1. K3TlBr4 [Pm-3m]: DFT-LDA ΔH_f -1.74 eV atom⁻¹
2. Cs1 N1 O3 [R-3c]: r²SCAN+rVV10 ΔH_f -1.07 eV atom⁻¹ [experimental value: Cs1 N1 O3 (P31): formation enthalpy = -506.1 kJ/mol (298.15 K, National Bureau of Standards evaluation of thermochemical measurements)]